Pd6Sn2Se in P-62m, #189 by DFT (r2SCAN) → orbital-resolved DOS at E_F for Pd 4d (eV⁻¹ per Pd atom) 0.19, orbital-resolved DOS at E_F for Sn 5s (eV⁻¹ per Sn atom) 0.052, orbital-resolved DOS at E_F for Sn 5p (eV⁻¹ per Sn atom) 0.29, orbital-resolved DOS at E_F for Se 4p (eV⁻¹ per Se atom) 0.35
Th5Be4Ga2Ge2Si3 in Cmcm, #63 by DFT (r2SCAN) → atomic volume 20 A^3/atom
BaSrSi2N4 in Pbcm, #57, gap: HSE06 by the Bethe-Salpeter equation (on r2SCAN's bands) → E_b^BSE (lowest singlet exciton) 0.414 eV, energy of the lowest singlet exciton relative to the lowest triplet 70.5 meV
monoclinic Na3AlF6, absolute temperature 300 K by DFT (r2SCAN) → upper cut-off frequency enclosing 50% of the integrated spectral thermal conductivity κ(ω) for 100 nm grains 58 cm-1, upper cut-off frequency enclosing 90% of the integrated spectral thermal conductivity κ(ω) for 100 nm grains 270 cm-1
BaVSbO6 in P-31c, #163 by DFT (r2SCAN) → B/G 2.57, P-wave velocity V_P 5.43 km/s, transverse acoustic velocity 2.75 km/s, average sound velocity 3.08 km/s, θ_Debye 373 K, theoretical minimum κ_L 1.0 W/m·K
Ba3Ge5 in Cmcm by DFT (r2SCAN) → λ_ep 0.49, share of the total EPC constant due to the three lowest-frequency phonon branches 6 %, superconducting critical temperature T_c 0.83 K, anisotropic superconducting transition temperature 0.88 K, critical temperature T_c estimated with McMillan's equation 0.93 K, Allen–Dynes T_c 0.95 K
YTi2Co3 in P4/mmm by DFT (PBEsol) → DOS near E_F (about ±0.2 eV) 0.926 states/eV per atom, isotropic shear modulus μ (Hill approximation) 54.62 GPa, VRH Young's modulus 146.4 GPa, c11 234.9 GPa, c12 109.7 GPa, c13 105.3 GPa
LaNiZn(11-21) slab in P-62m, #189, nonmagnetic calculation by DFT (PBEsol) → surface energy σ 1.1 J m-2
PtPd2 in P-3m1, #164, ε_biax = +1% in the (0001) plane by SevenNet-0 (machine-learned potential) (remark: without LO-TO splitting) → highest optical phonon frequency at Γ 156 cm-1
La2Rh4In3 in Cmce by DFT (r2SCAN) → E_f -0.7 eV/atom
TaTe4 in P4/ncc by DFT (r2SCAN) → shear modulus G 24 GPa, tensile modulus 61 GPa
C3H3AgN2 in Pbca, #61 by r2SCAN+rVV10 → atomic volume 11 A^3/atom [measured: volume 11.54 Å³/atom (293 K, diffraction)]
rock-salt NpSb by r2SCAN+rVV10 → first (lowest) plasmon energy 11.19 eV, solar energy absorption of an opaque layer 61 %, luminous transmittance of a 10 nm thick film 37 %, mean imaginary part of the interband dielectric function from 800 to 2500 nm 13
NdCu4Al8(110) slab in I4/mmm, #139, outermost layer NdCu2, subsurface 2 Al by DFT (r2SCAN) → E_vac − E_F 3.1 eV
RhPSe in P2_13, #198 by DFT (r2SCAN) → wavenumber of the lowest-lying optical phonon at the Brillouin zone centre (negative if imaginary) 146.2 cm-1, directionally averaged lattice thermal conductivity κ_L at 300 K 33.54 W/m·K, κ_l,avg (300 K, no isotope scattering) 35.03 W/m·K
Ba3SrNi in Pm-3m, #221 by DFT (r2SCAN) → per-atom electron population of the occupied Ba(5p) states 6.0, Ba 5p-band center vs. E_F (occupied states) -14.24 eV, per-atom electron population of the occupied Ni(3d) states 9.2, Ni 3d-band center vs. E_F (occupied states) -1.30 eV